Computed values

When MnAlN2 [I-42d] is calculated with r2SCAN, the theoretical density is 4.18 g/cc, the signed distance to the hull of all other phases (positive above) is 191 meV per atom and the atomization energy per atom is 5.02 eV per atom.
We ran PBEsol on SrAu2Si2 [I4/mmm] and found that its B0 is 99 GPa.
When Zr3Zn [Pm-3m] is calculated with PBEsol with the coupling to phonons, the Sommerfeld constant γ is 9.74 mJ/(mol K²).
We ran AM05 on rocksalt CaSe ((001) plane strained biaxially by -3%, remaining dimensions unchanged) and found that its harmonic mean of the directional hole effective masses is 0.365 mₑ.
When AgCuAl2 [P2/m] is calculated with PBEsol, the B0 is 112 GPa.
We ran r2SCAN+rVV10 on TlSnSbSe3 [C2/m] and found that its theoretical density is 6.87 g/cc, its signed distance to the hull of all other phases (positive above) is 10 meV per atom and its atomization energy per atom is 3.20 eV per atom.
When InAsO4 [I-4] is calculated with HSE06, the calculated Eg^dir is 5.12 eV, the theoretical density is 3.54 g/cc and the signed distance to the hull of all other phases (positive above) is 75 meV per atom.
We ran LDA on Ag3Sb [Pmm2] and found that its min. optical phonon freq. at Γ (imag. as negative) is 57.97 cm^-1.
We ran PBEsol on Ta3Al5 [P4/mmm] and found that its B0 is 149 GPa.
We ran r2SCAN+rVV10 on Li3GaI6 [C2/m] and found that its theoretical density is 3.82 g/cc, its signed distance to the hull of all other phases (positive above) is 45 meV per atom and its atomization energy per atom is 2.67 eV per atom.
When Cd2STe [P-4m2] is calculated with PBEsol on HSE06 bands + spin-orbit coupling, the mean mobility of electrons over crystal directions at 300 K is 674.6 cm2/V·s, the electron mobility perpendicular to the c axis at 300 K is 675.0 cm2/V·s, the c-axis electron mobility at 300 K is 673.6 cm2/V·s, the directionally averaged hole mobility at 300 K is 114.4 cm2/V·s, the μh in the basal plane at 300 K is 142.1 cm2/V·s and the hole mobility along the c axis at 300 K is 59.08 cm2/V·s.
Measurements on TeO2 (Pbca) find a volume of 15.36 Å³/atom (diffraction). When beta-TeO2 [Pbca] is calculated with r2SCAN+D4, the volume per atom is 15.4 Å³/atom.
When CaTe4O12 [Im-3] (no spin) is calculated with r2SCAN, the formation energy from the elements is -1.18 eV per atom.
In experiments on CaF2 (Fm-3m), the thermal conductivity is 9.2 W/(m K) (295 K). When fluorite CaF2 is calculated with PBEsol, the min. optical phonon freq. at Γ (imag. as negative) is 254.0 cm^-1, the mean phonon thermal conductivity κph at a temperature of 300 K is 9.572 W/mK and the Tr(κL)/3 at 300 K with zero isotopic mass variance is 9.619 W/mK.
When w-BN (at a pressure of 5 GPa) is calculated with PBE, the harmonic mean of the directional hole effective masses is 0.695 mₑ.
We ran PBEsol, at 300 K with vibrations on NaDyPb2 [P4/mmm] and found that its PBEsol volume at 300 K including vibrational effects is 28.03 Å³/atom.